First-principles data

crystal & space group & system & method & remark & result & measured \\
\hline
BaLaAgO$_3$ (barium lanthanum silver oxide) & P2$_1$/m, monoclinic & - & DFT (r2SCAN) & - & shear modulus 17.0 GPa; Young's modulus 47.5 GPa; Poisson ratio 0.40; density 5.85 g/cm³; hydrostatic bulk modulus 76.9 GPa; universal anisotropy index 1.2 & - \\
Nb$_5$Ga$_2$Ge (niobium gallium germanide) & I4/mcm, tetragonal & - & DFT (r2SCAN) & - & electrons per atom (filled shells, Nb 4d) 4.2; band centre from the Fermi level (filled shells, Nb 4d) -2.07 eV; electrons per atom (filled shells, Ga 4s) 1.0; band centre from the Fermi level (filled shells, Ga 4s) -7.01 eV; electrons per atom (filled shells, Ga 4p) 2.3; band centre from the Fermi level (filled shells, Ga 4p) -2.60 eV & - \\
RbC6HO4Cl2·2H2O & P21/c & - & r2SCAN+rVV10 & - & hole mass (along b) 5.4 m_e; hole mass (at 28° from [101]) 8.3 m_e & - \\
Mg-Rh-Cu compound Mg$_8$Rh$_2$Cu & C2/m, monoclinic & - & DFT (r2SCAN) & metallic, and in good metals electrons carry most of the heat & bulk over shear modulus 2.68; longitudinal sound speed 4.84 km/s; transverse sound speed 2.42 km/s; mean sound speed 2.71 km/s; Debye temperature 309 K; minimum lattice thermal conductivity 0.79 W/(m K) & - \\
CF$_4$ phase II & - & at 6 GPa & r2SCAN+D3(BJ) & - & theoretical band gap 11.30 eV & - \\
MoP (molybdenum phosphide) & I4$_1$md, tetragonal & - & hybrid DFT (HSE06) & - & theoretical band gap 0.00 eV & MoP (P-6m2): band gap = 0 eV (a metal, no gap) \\
Ge$_{19}$Te$_{47}$S$_{34}$ glass & - & - & r2SCAN+rVV10 & a learned potential made the glass & density 4.41 g/cm³ & - \\
bcc Mo(110) grown on tetragonal ZnF$_2$(100), fit 3 & - & - & r2SCAN+rVV10 & - & shortest distance across 2.10 Å; interface dipole -1.26 eV & - \\
Sr-Cu-Zn-Ga compound SrCuZnGa & R3m, rhombohedral & - & DFT (r2SCAN) & - & plasma frequency 5.14 eV; rms Fermi velocity 6.33 ×10⁵ m/s; resistivity times mean free path 13.8 ×10⁻¹⁶ Ω m²; lowest plasma frequency 3.30 eV; highest plasma frequency 5.85 eV; resistivity times mean free path along best axis 11.1 ×10⁻¹⁶ Ω m² & - \\
Pb$_2$ZrTiO$_6$ (lead zirconium titanium oxide) & R3m, rhombohedral & bismuth dopant on a lead site, site 3a at 0 0 0.5 & hybrid DFT (HSE06) & - & zero phonon line (hole capture at charge 0) 3.20 eV; mean phonon energy (hole capture at charge 0) 79 meV; emission peak if radiative (hole capture at charge 0) 2.23 eV & - \\
NaCl-type BaPo & - & - & DFT (PBEsol) & - & volume 44.4 Å³ per atom & - \\
SrMg2O3 & Cmcm & - & DFT (r2SCAN) & - & density 4.03 g/cm³; energy above competing phases 76 meV/atom; cohesive energy 5.19 eV/atom & - \\
Hf(CN2)2 & C2/c & (10-1) surface & DFT (r2SCAN) & - & surface energy 0.43 J/m² & - \\
W-Cr-Mn compound W$_2$CrMn & Fm$\bar{3}$m, cubic & on the lattice of Nb2CrMn & hybrid DFT (HSE06) & - & elastic constant C44 87.99 GPa; largest spin moment on one atom 3.325 μB; Poisson's ratio (Hill average) 0.320; longitudinal speed of sound in a polycrystal 4.721 km/s; transverse speed of sound in a polycrystal 2.430 km/s; elastic Debye temperature 334.1 K & - \\
SrV$_2$O$_6$ (strontium vanadium oxide) & C2/m, monoclinic & +1.6% biaxial strain in the (010) plane & HSE06+BSE & - & binding energy of the lowest direct exciton 1.490 eV; energy of the lowest bright exciton 2.754 eV; refractive index at 589 nm with excitons 2.288 & - \\
Cu2HgSnS4 & I-42m & holes & r2SCAN + spin-orbit coupling & The undoped crystal's own electrons and holes change the coefficient by 10 μV/K or more up to 10¹⁹ per cm³ at 300 K, up to 10²⁰ at 600 K and up to 10²⁰ at 900 K, and the second set's often at heavier doping and lower temperature too. Those values, of which some even have their sign reversed, hang on the gap, and on giving electrons and holes the same relaxation time. r2SCAN usually makes a gap too narrow. HSE06 gives these bands a gap of 0.70 eV & highest power factor over relaxation time (300 K) 14 ×10¹⁰ W/(m K² s); highest power factor over relaxation time (600 K) 40 ×10¹⁰ W/(m K² s); highest power factor over relaxation time (900 K) 64 ×10¹⁰ W/(m K² s) & - \\
ordered TiI2.5Br0.5 & Amm2, No. 38 & - & r2SCAN+D3(BJ) & - & volume 34.7 Å³ per atom & - \\
Sr$_3$Rh$_8$B$_6$ (strontium rhodium boride) & Fmmm, orthorhombic & - & DFT (r2SCAN) & - & resistivity times mean free path along worst axis 24.1 ×10⁻¹⁶ Ω m² & - \\
LaInO3 & Imma & - & DFT (r2SCAN) & - & nearest neighbours (In–O) 2.14 Å; nearest neighbours (La–O) 2.34 Å & - \\
Y10FeAl3 & P63/mmc & - & DFT (r2SCAN) & - & volume 27.4 Å³ per atom & - \\
CaO$_2$ (calcium oxide) & C2/c, monoclinic & - & DFT (r2SCAN) & - & elastic constant (C11) 197 GPa; elastic constant (C12) 63.0 GPa; elastic constant (C13) 56.6 GPa; elastic constant (C22) 173 GPa; elastic constant (C23) 70.8 GPa; elastic constant (C33) 175 GPa & - \\
CuCrZrS$_4$ (copper chromium zirconium sulfide) & P2/m, monoclinic & - & DFT (r2SCAN) & - & quadrupole coupling size (Zr) 10.1 MHz; highest NQR line (Zr) 3.00 MHz & - \\
Sm(OH)2F & P21/m & - & DFT (r2SCAN) & - & hole mass (along b) 1.4 m_e; hole mass (at 15° from c) 3.2 m_e; hole mass (at 15° from the normal to the bc plane) 7.3 m_e & - \\
BiSe$_2$ (bismuth selenide) & C2/m, monoclinic & sulfur dopant on a selenium site, site 4i at 0.35 0 0.39, in the growth that favours it most & r2SCAN+rVV10 with HSE06 band edges & - & formation energy with Fermi level in mid gap 0.02 eV & - \\